Computed values

CaCd2P2 (P-3m1) by GGA-PBEsol => mass density 5.003 g/cc, mean nearest-neighbour (NN) spacing 2.672 Å, unit-cell parameter a 4.252 Å, cell length c 6.928 Å, ⟨d⟩ from the P site to its 7 NNs 2.778 Å; vs lab value: density = 4.87 g/cm³ (CaAl2Si2 type, X-ray density, X-ray diffraction), a = 4.277, c = 7.031 Å (diffraction)
wurtzite AlN, +1.2% (0001) biaxial strain by PET-OMAD-S (machine-learned potential) => strain energy 4.048 meV/atom, average in-plane stress (tensile positive) 5.014 GPa
Ta2W3N4 (P6_3/mmc), ISPIN = 1 by r²SCAN => mass density 16.20 g/cc, cohesive energy (E_coh) 7.05 eV atom⁻¹, electronic density of states at the Fermi level N(EF) 0.39 per eV per atom
Cs2Ge3O7 (P-42_1m) by r2SCAN+rVV10 => mass density 4.66 g/cc, signed distance to the hull of all other phases (positive above) 35 meV/atom, cohesive energy (E_coh) 4.73 eV atom⁻¹
HgV2O6 (C2/m) by r2SCAN+rVV10 => mass density 6.11 g/cc, signed distance to the hull of all other phases (positive above) 6 meV/atom, cohesive energy (E_coh) 5.17 eV atom⁻¹
Cu2ZnO4 (Fd-3m), double counting: following, kelvin: 600 by PBEsol+DMFT at 600 K with no U on the anions => magnetic-ion character at the poorer band edge in DMFT, set to 0 if gapless or if a wide band determines the gap 0.0 %
CsB3O5 (P4_12_12) by r²SCAN => net spin moment 0.00 μ_B/atom
ZrNi2Ge2 (I4/mmm) by r²SCAN => K0 162 GPa